DFT results

ordered CsLaTe₀.₅Se₁.₅ [#156] was studied in r2SCAN meta-GGA, where its wavenumber of the lowest-lying optical phonon at the Brillouin zone centre (negative if imaginary) equals 28.52 cm⁻¹.
Within r2SCAN meta-GGA, Cr4Zn2CN [P-3m1] is found to have a modulus of rigidity (G) of 104 GPa, a Young's modulus of 248 GPa, a Poisson's ratio ν of 0.20, a crystallographic density D_x of 6.58 g/cc, a bulk modulus of 136 GPa and a universal anisotropy index A^U of 0.03.
a (110)-oriented Cu₂AgLa₈ surface [#12] (9.9 Å slab) was studied in HSE06 hybrid DFT, where its D(E) averaged from about 0.2 eV below to about 0.2 eV above E_F equals 0.930 states/eV per atom.
Within r2SCAN meta-GGA, AlRu₃Sc₃Ge₂ [#189] is found to have a free-carrier plasma energy without interband screening of 3.02 eV, a minimum unscreened plasma energy over polarizations of 1.16 eV, a lowest plasmon energy ħω_pl of 19.20 eV, a total solar absorptance of an opaque surface of 47 %, a T_lum (film thickness 10 nm) of 24 % and a width of the energy range where the principal components of Re ε differ in sign of 0.28 eV.
Within r2SCAN meta-GGA, GaGe₄V₂₀S₄₀ [#82] is found to have an incompressibility of 66 GPa.
Within r2SCAN+rVV10, C6H15NO2 [P-1] is found to have a mean C Bader volume of 8.6 Å³, a mean H Bader volume of 6.0 Å³, a mean O Bader volume of 16.9 Å³ and a mean N Bader volume of 13.4 Å³.
SrO [P63/mmc] was studied in r2SCAN meta-GGA, where its absolute value of the nuclear quadrupole coupling constant of oxygen equals 0.699 MHz and its highest ν_NQR(O) equals 0.210 MHz.
BaGeAs₂O₈ [#12] was studied in SevenNet-l3i5 (machine-learned potential), where its enthalpy of formation equals -1.69 eV per atom.
Within r2SCAN+rVV10, CuInS₂ (101) with a ZnTe (110) overlayer is found to have an interfacial work of separation of 0.623 J/m2, a minimum distance across the interface d_min of 2.32 Å and an interface dipole potential of -0.367 eV.
Within HSE06 hybrid DFT, Li on the Zn site next to N on the O site (Li_Zn–N_O) in IGZO (InGaZnO₄) [#10] (atomically ordered alloy) (remark: the host may rearrange around Li_Zn–N_O(+6); Li_Zn–N_O(+6) may not be converged; Li_Zn–N_O(+4) has rearranged away from the named sites; Li_Zn–N_O(+4) may not be converged) is found to have a (6+/4+) transition level above the valence band of 0.30 eV and a (6+/4+) transition level below the conduction band of 2.68 eV.
copper metavanadate (CuV₂O₆) [#2] was studied in r2SCAN+U, where its atomic volume equals 12.2 Å^3/atom.
Within r2SCAN+U, FeV2O6 [P42nm] is found to have a principal EFG component V_zz at the Fe site of -1.61 ×10²¹ V/m² and a quadrupole asymmetry parameter for iron of 0.62.
Within r2SCAN with HSE06 band edges, F on the Se site (F_Se) in HgCu₂SiSe₃S [#8] (lattice site 2a (0.64 0 0.21), growth environment most favourable for its incorporation) is found to have a formation energy for E_F in the middle of the band gap of 1.00 eV.
SnTl₃K₃O₈ [#166] was studied in r2SCAN meta-GGA, where its number of 5s electrons per tin atom in filled states equals 0.7, its barycentre of the filled part of the Sn 5s band referenced to the valence band edge E_v equals -5.62 eV, its number of 5p electrons per tin atom in filled states equals 0.9, its barycentre of the filled part of the Sn 5p band referenced to the valence band edge E_v equals -3.01 eV, its number of 2p electrons per oxygen atom in filled states equals 5.0 and its barycentre of the filled part of the O 2p band referenced to the valence band edge E_v equals -1.69 eV.
Within LDA (VWN), Mn2AlB2 MAB phase [Cmmm] is found to have a D(E) averaged from about 0.2 eV below to about 0.2 eV above E_F of 0.615 states/eV per atom, a spin polarisation in the vicinity of the Fermi level of 13.22 % and a largest single-site spin moment (m_max) of 0.286 μ_B. When it is measured, the ordered moment is 0.71 μB (for Mn, at 1.6 K, by neutron diffraction).
Within DFT-LDA, Si on the As site (Si_As) in ScAsTe [#129] (1 out of 8) is found to have a D(E) averaged from about 0.4 eV below to about 0.4 eV above E_F of 0.317 states/eV per atom.
Within r2SCAN meta-GGA, NbInCa₂O₆ [#14] is found to have a mean Ca Bader volume of 11.6 Å³, a mean In Bader volume of 11.3 Å³, a mean Nb Bader volume of 8.8 Å³ and a mean O Bader volume of 13.6 Å³.
Within PET-OMAD-S (machine-learned potential), Sb3Al2AsN2P2 [Cm] is found to have a wavenumber of the lowest-lying optical phonon at the Brillouin zone centre (negative if imaginary) of 39.62 cm⁻¹.
Within r2SCAN meta-GGA, CdCaTl₂F₆ [#123] is found to have a number of 6s electrons per thallium atom in filled states of 1.9, a barycentre of the filled part of the Tl 6s band referenced to the valence band edge E_v of -2.11 eV, a number of 6p electrons per thallium atom in filled states of 0.4, a barycentre of the filled part of the Tl 6p band referenced to the valence band edge E_v of -2.32 eV, a number of 4d electrons per cadmium atom in filled states of 9.9 and a barycentre of the filled part of the Cd 4d band referenced to the valence band edge E_v of -5.09 eV.
Within r2SCAN+rVV10, NaSnHPO₄F [#62] is found to have a principal EFG component V_zz at the F site of 8.14 ×10²¹ V/m² and a quadrupole asymmetry parameter for fluorine of 0.05.
Within r2SCAN+rVV10, C9H8CuN4O3 [P-1] is found to have an effective density of states in the valence band at 300 K of 4.5e+20 cm^-3, an energy separation to the next valence band of the same spin of 0.16 eV and a depth of the opposite-spin valence-band top below the VBM of 0.12 eV.
RbIrS2 [R-3m] was studied in MACE-MPA-0+D3(BJ) (machine-learned potential), where its wavenumber of the lowest-lying optical phonon at the Brillouin zone centre (negative if imaginary) equals 75.91 cm⁻¹.
Within DFT (PBEsol), Zn₂AuMg [#139] (constrained to the MgPdZn₂ lattice) is found to have a calculated bandgap energy of 0.00 eV.
Within r2SCAN meta-GGA, Ga₂Ti₃ [#127] (remark: metallic, and in good metals electrons carry most of the heat) is found to have a Pugh's ductility index (B/G) of 1.65, a longitudinal wave velocity of 6.22 km/s, a v_t of 3.60 km/s, a v_m of 4.00 km/s, a Θ_D of 468 K and an amorphous limit of the lattice thermal conductivity of 1.2 W/m-K.